Computed values

When unstrained VPd3 (I4/mmm) is measured, the volume is 14.34 Å³/atom (diffraction). When L12 VPd3 (+1.6% biaxial strain parallel to (111)) is calculated with SevenNet-0 (machine-learned potential) (remark: not the ground state), the mean atomic volume is 15.2 A^3/atom. When Na3Zn4F12 (No. 204) is calculated with DFT (r2SCAN), the mean atomic volume is 12.2 A^3/atom. We ran DFT-PBEsol on Al2NP (No. 160) and found that its mean atomic volume is 15.0 A^3/atom. We ran DFT (r2SCAN) on Fe3AuN (No. 221) and found that its mean atomic volume is 11.7 A^3/atom. When ThAl (No. 63) is calculated with DFT (r2SCAN), the mean atomic volume is 27.0 A^3/atom. When In6Ga2Sn (No. 12) is calculated with DFT (r2SCAN), the mean atomic volume is 25.2 A^3/atom. When Cu2Te2Se5 (No. 12) is calculated with r²SCAN+rVV10, the mean atomic volume is 25.3 A^3/atom. We ran HSEsol on Pd4AuSn (C2/m) (-0.75% uniaxial strain along [001]) and found that its mean atomic volume is 15.5 A^3/atom. When Ca3AgMg2 (No. 123) is calculated with DFT (LDA), the mean atomic volume is 26.5 A^3/atom. When PdPt2Br6 (No. 15) is calculated with r²SCAN+rVV10, the mean atomic volume is 27.1 A^3/atom. We ran DFT (r2SCAN) on Rh2IrPt6 (No. 2) and found that its mean atomic volume is 14.9 A^3/atom. We ran HSE06+D3(BJ) on ZrTeHBr (R3m) and found that its mean atomic volume is 19.6 A^3/atom. We ran DFT (r2SCAN) on CaLa2N2 (Immm) and found that its mean atomic volume is 22.0 A^3/atom. When LuCuO2 (No. 166) (+1% biaxial strain parallel to (10-10)) is calculated with r²SCAN+D3(BJ)-ATM, the mean atomic volume is 14.5 A^3/atom. When Y2In3Ga3N8 (P3m1) is calculated with DFT-PBEsol, the mean atomic volume is 14.5 A^3/atom. We ran PET-OMat-S (machine-learned potential) on In2Al5As4P3 (No. 160) (external pressure of 2 GPa) and found that its mean atomic volume is 23.2 A^3/atom. We ran r²SCAN+rVV10 on K3CrPu2Te6 (C2/m) and found that its mean atomic volume is 34.2 A^3/atom. We ran r²SCAN+SOC on Hf2SiO (No. 194) (+0.5% biaxial strain parallel to (0001)) and found that its mean atomic volume is 14.5 A^3/atom. When HfW24O50 (No. 1) is calculated with r²SCAN+U, the mean atomic volume is 11.1 A^3/atom. We ran r²SCAN+U+rVV10 on TlCuFeBr5 (No. 15) and found that its mean atomic volume is 29.1 A^3/atom. We ran DFT (r2SCAN) on LuGa(BO3)2 (No. 148) and found that its mean atomic volume is 9.8 A^3/atom. We ran DFT-PBEsol on ordered GaP0.2As0.2Sb0.6 (No. 160) and found that its mean atomic volume is 25.6 A^3/atom. When BaPdInGa (No. 160) is calculated with hybrid DFT (HSE06), the mean atomic volume is 27.3 A^3/atom. When CsEu2Cl6 (No. 162) is calculated with r²SCAN+rVV10, the mean atomic volume is 36.6 A^3/atom. We ran CAM-B3LYP+SOC on ordered Pb2SnSe2.5Te0.5 (No. 156) (external pressure of 6 GPa) and found that its mean atomic volume is 27.8 A^3/atom. When WMo3S8 (P-6m2) is calculated with r²SCAN+rVV10, the mean atomic volume is 18.1 A^3/atom. We ran PET-OMat-S (machine-learned potential) on InGa2B2As5 (No. 160) (external pressure of 1.5 GPa) and found that its mean atomic volume is 20.3 A^3/atom. We ran DFT (r2SCAN) on Y3Au2Si4 (C2/m) and found that its mean atomic volume is 20.2 A^3/atom. When TlLuBeS3 (No. 63) is calculated with DFT (r2SCAN), the mean atomic volume is 23.0 A^3/atom. When Cs2CaTe2 (Ibam) is calculated with OFR2, the mean atomic volume is 48.2 A^3/atom. When Pt2Mo-type MoNi2 (No. 71) (-4.5% biaxial strain parallel to (001)) is calculated with WC, the mean atomic volume is 11.3 A^3/atom. When HfMnRh6 (No. 123) is calculated with DFT (r2SCAN), the mean atomic volume is 14.4 A^3/atom.